DFT results

At the r2SCAN+U level, FeGeO₃(OH) in Pm, No. 6 shows a largest local moment of 3.95 μB, a magnetization of 0.00 T and a min(E_non-FM) − E_FM of -25 meV per magnetic atom.
According to r2SCAN+rVV10, Fe₂Te in Cmcm, No. 63 (remark: the magnetic order is undecided) has a largest local moment of 3.03 μB, a magnetization of 1.13 T, a magnitude of the spin polarization at the Fermi level of 41 % and a min(E_non-FM) − E_FM of 0.2 meV per magnetic atom.
At the r2SCAN+U+rVV10 level, Fe₂O₃ in Cmc2₁, No. 36 shows a largest local moment of 3.63 μB, a magnetization of 0.00 T and a min(E_non-FM) − E_FM of -335.4 meV per magnetic atom. In experiments on Fe2O3 (hematite, R-3c), the ordered moment is 4.9 μB (for Fe, bulk). In experiments on Fe2O3 (γ), the saturation magnetisation is 0.478 T (298 K).
According to DFT (r2SCAN), Hf₆FeTe₂ in P6̄2m, No. 189 (remark: the magnetic order is undecided) has a largest local moment of 1.21 μB, a magnetization of 0.04 T, a magnitude of the spin polarization at the Fermi level of 9 % and a min(E_non-FM) − E_FM of 8 meV per magnetic atom.
At the DFT (r2SCAN) level, Li6GdAg3 in C2/m shows a largest local moment of 7.26 μB, a magnetization of 0.00 T, a magnitude of the spin polarization at the Fermi level of 0.0 % and a min(E_non-FM) − E_FM of -5 meV per magnetic atom.
At the DFT (r2SCAN) level, LuCr2Ga4 in I4/mmm shows a largest local moment of 3.08 μB, a magnetization of 0.00 T, a magnitude of the spin polarization at the Fermi level of 0.0 % and a min(E_non-FM) − E_FM of -182 meV per magnetic atom.
According to r2SCAN+U+rVV10, alpha-CoV₂O₆ has a largest local moment of 2.56 μB, a magnetization of 0.00 T and a min(E_non-FM) − E_FM of -1 meV per magnetic atom. Experimentally, CoV2O6 (C2/m) has an ordered moment of 4.77 μB (for Co, including a large orbital part, at 4 K, by neutron diffraction, on a powder) and a saturation moment per atom of 0.5 μB (powder, in a saturating field, 2 K, SQUID-VSM).
At the DFT (r2SCAN) level, Ba₉Pd in P2₁/m, No. 11 shows a largest local moment of 0.28 μB, a magnetization of 0.00 T and a magnitude of the spin polarization at the Fermi level of 6 %.
At the r2SCAN+U level, MgNiF₅ in P1̄, No. 2 shows a largest local moment of 2.20 μB, a magnetization of 0.00 T and a min(E_non-FM) − E_FM of -3 meV per magnetic atom.
According to r2SCAN+U, Tl₃FeF₆ in Fm3̄m, No. 225 has a largest local moment of 4.07 μB, a magnetization of 0.00 T and a min(E_non-FM) − E_FM of -6 meV per magnetic atom.
According to r2SCAN+rVV10, Tl₂Co₃S₄ in Ibam, No. 72 has a largest local moment of 2.07 μB, a magnetization of 0.00 T and a min(E_non-FM) − E_FM of -132 meV per magnetic atom.
At the r2SCAN+U level, V₃O₃F₂ in C2/c, No. 15 shows a largest local moment of 1.82 μB, a magnetization of 0.26 T and a min(E_non-FM) − E_FM of -5.6 meV per magnetic atom.
At the DFT (PBE) level, PrMn2SiC in Cmcm (remark: 4f moments left out) shows a largest local moment of 1.32 μB, a magnetization of 0.46 T, a magnitude of the spin polarization at the Fermi level of 5 % and a min(E_non-FM) − E_FM of 15 meV per magnetic atom.
At the DFT (r2SCAN) level, YNb4Fe6Be2 in P6/mmm shows a largest local moment of 2.28 μB, a magnetization of 0.66 T, a magnitude of the spin polarization at the Fermi level of 6 % and a min(E_non-FM) − E_FM of 4 meV per magnetic atom.
At the DFT (r2SCAN) level, GdC6 in R-3m shows a largest local moment of 7.02 μB, a magnetization of 0.00 T, a magnitude of the spin polarization at the Fermi level of 0.0 % and a min(E_non-FM) − E_FM of -27 meV per magnetic atom.
According to r2SCAN+rVV10, NaFe2O3 in P-3m1 has a largest local moment of 3.58 μB, a magnetization of 0.00 T, a magnitude of the spin polarization at the Fermi level of 0.0 % and a min(E_non-FM) − E_FM of -11 meV per magnetic atom.
At the r2SCAN+rVV10 level, Fe₂AsSe₃ in C2/m, No. 12 shows a largest local moment of 1.09 μB, a magnetization of 0.00 T, a magnitude of the spin polarization at the Fermi level of 0.0 % and a min(E_non-FM) − E_FM of -8 meV per magnetic atom.
According to r2SCAN+rVV10, AgF₂ in Cmce, No. 64 has a largest local moment of 0.49 μB, a magnetization of 0.00 T and a min(E_non-FM) − E_FM of -61.2 meV per magnetic atom. In experiments on AgF2 (orthorhombic, Pbca), the ordered moment is 0.66 μB (for Ag, 4.2 K).
According to r2SCAN+U, Cs₂MnPdCl₆ in P4/mmm, No. 123 has a largest local moment of 4.46 μB, a magnetization of 0.00 T, a magnitude of the spin polarization at the Fermi level of 0.0 % and a min(E_non-FM) − E_FM of -32 meV per magnetic atom.
According to DFT (r2SCAN), V2SbO6 in P42/mnm has a largest local moment of 1.21 μB, a magnetization of 0.37 T, a magnitude of the spin polarization at the Fermi level of 100 % and a min(E_non-FM) − E_FM of 7.3 meV per magnetic atom.
According to DFT (r2SCAN), Fe₂CuBe₃ in C2/m, No. 12 has a largest local moment of 2.41 μB, a magnetization of 0.00 T, a magnitude of the spin polarization at the Fermi level of 0.0 % and a min(E_non-FM) − E_FM of -9 meV per magnetic atom.
According to DFT (PBE), CePtIn₂ in Cmcm, No. 63 has a largest local moment of 0.79 μB, a magnetization of 0.00 T, a magnitude of the spin polarization at the Fermi level of 0.0 % and a min(E_non-FM) − E_FM of -5 meV per magnetic atom.
According to r2SCAN+U, PbMn₂O₃ in C2/c, No. 15 has a largest local moment of 3.92 μB, a magnetization of 0.00 T and a min(E_non-FM) − E_FM of -97 meV per magnetic atom.
At the DFT (r2SCAN) level, CoBe5 in P-3m1 shows a largest local moment of 1.03 μB, a magnetization of 0.21 T, a magnitude of the spin polarization at the Fermi level of 47 % and a min(E_non-FM) − E_FM of 3 meV per magnetic atom.